DFT results

When C11H10O2 (P21) is calculated with HSE06, the calculated lowest direct bandgap is 3.57 eV and the bandgap calculated with spin–orbit coupling (SOC) is 3.34 eV.
We ran HSE06 on Tm2Cu(SO4)2(TeO3)2 (P-1) (remark: 4f levels left out) and found that its calculated lowest direct bandgap is 4.36 eV and its bandgap calculated with spin–orbit coupling (SOC) is 4.32 eV.
We ran HSE06 on Mn5SbP6O24 (P1) and found that its calculated lowest direct bandgap is 2.66 eV and its bandgap calculated with spin–orbit coupling (SOC) is 2.63 eV.
We ran HSE06 on C8H20F6N4O6PRh2 (P-1) and found that its calculated lowest direct bandgap is 1.86 eV.
We ran HSE06 on LaIrO3 (Pnma) and found that its calculated lowest direct bandgap is 2.30 eV.
When LaTcO4Br (C2/m) is calculated with HSE06, the calculated lowest direct bandgap is 1.79 eV.
We ran HSE06 on PaTl5S5 (C2/m) and found that its calculated lowest direct bandgap is 2.12 eV, its bandgap calculated with spin–orbit coupling (SOC) is 1.73 eV and its calculated lowest direct bandgap including spin-orbit interaction is 2.01 eV.
When IrTiBa4O8 (Cmmm) is calculated with HSE06, the calculated lowest direct bandgap is 1.40 eV.
We ran HSE06 on KHgHF6 (P-1) and found that its calculated lowest direct bandgap is 2.69 eV, its bandgap calculated with spin–orbit coupling (SOC) is 2.73 eV and its calculated lowest direct bandgap including spin-orbit interaction is 2.75 eV.
We ran r2SCAN on IrNa3F6 (P21/c) and found that its calculated lowest direct bandgap is 3.11 eV and its bandgap calculated with spin–orbit coupling (SOC) is 2.82 eV.
When FeNa2KO3 (Pnma) is calculated with HSE06, the calculated lowest direct bandgap is 4.19 eV.
We ran r2SCAN+U on Ni2Fe3VP6O24 (R3) and found that its calculated lowest direct bandgap is 1.58 eV.
When Ta2SrSi4O14 (Pc) is calculated with HSE06, the calculated lowest direct bandgap is 5.79 eV.
When silicon dioxide (C2/m) is calculated with HSE06, the calculated lowest direct bandgap is 8.47 eV. Experimentally, SiO2 (P42/mnm) has an optical gap of 8.75 eV (single crystal, 290 K, optical absorption threshold).
When C18H12F2O6 (P21/c) is calculated with HSE06, the calculated lowest direct bandgap is 4.96 eV and the bandgap calculated with spin–orbit coupling (SOC) is 4.96 eV.
We ran r2SCAN on W2CuHoO8 (P2/c) (remark: 4f levels left out) and found that its calculated lowest direct bandgap is 1.27 eV, its bandgap calculated with spin–orbit coupling (SOC) is 1.07 eV and its calculated lowest direct bandgap including spin-orbit interaction is 1.22 eV.